Computed values

Compound	Space group	Case	Functional	Remark	Result	measured
CaIrGaSn	C2/m, monoclinic	-	r²SCAN	-	product of resistivity and electron mean free path along the least favourable axis 26.9 ×10⁻¹⁶ Ω m²	-
Cs₂TeI₆	Fm3̄m, cubic	H at an interstitial site (Hᵢ), at the defect's most favorable μ limit	r²SCAN+rVV10 with HSE06 band edges	further charges may be stable	formation energy for EF in the middle of the band gap 1.57 eV	-
WTe2 on MoSe2	-	-	r²SCAN+rVV10 with HSE06 band edges	this method failed a lab check: barrier for holes	valence-band edge of MoSe₂ above that of WTe₂ -0.826 eV	-
Rh₀.₂₅₄Pd₀.₇₄₆	Fm3̄m, cubic	configurationally random alloy	r²SCAN	-	mean magnitude of ms(Pd) inside atomic spheres 0.47 μ_B; mean magnitude of ms(Rh) inside atomic spheres 1.34 μ_B	-
GeAsP	C2	-	r²SCAN+rVV10	-	C46 -12.0 GPa	-
CsCo₂MnBr₈	R3̄, rhombohedral	-	r²SCAN+U+rVV10	-	net magnetization 0.17 Bohr magnetons per atom	-
half-Heusler TiCoSb	F-43m	-	OFR2	-	longitudinal elastic wave velocity 5.90 km/s; speed of sound (shear) 3.29 km/s; Debye characteristic temperature 428 K	longitudinal speed of sound 5.699 km/s, transverse speed of sound 3.237 km/s, Debye temperature 417 K (half-Heusler, from elastic constants, sound velocity measurement)
Cu₂MgSiS₄	I4̄2m, tetragonal	P dopant on a Si site (PSi), at the defect's most favorable μ limit	r²SCAN with HSE06 band edges	-	formation energy at the VBM for charge state +1 0.61 eV; formation energy at the VBM for charge state 0 2.37 eV; formation energy at the VBM for charge state -1 4.25 eV; formation energy at the VBM for charge state -2 7.10 eV; formation energy at the VBM for charge state -3 9.51 eV	-
Ba₂AgTaO₆	Fm3̄m, cubic	-	r²SCAN	-	absolute value of the nuclear quadrupole coupling constant of oxygen 5.14 MHz; highest pure quadrupole resonance frequency of oxygen 1.54 MHz	-
ZrW2 on O-terminated diamond(111)	-	-	r²SCAN	-	interface energy -4.67 J m-2	-
PtTe8	Fmmm	(012) surface	r²SCAN+rVV10	-	surface formation energy 0.27 J m-2	-
TiNb₂	C2/m, monoclinic	-	r²SCAN	-	formation energy from the elements 0.05 eV per atom	-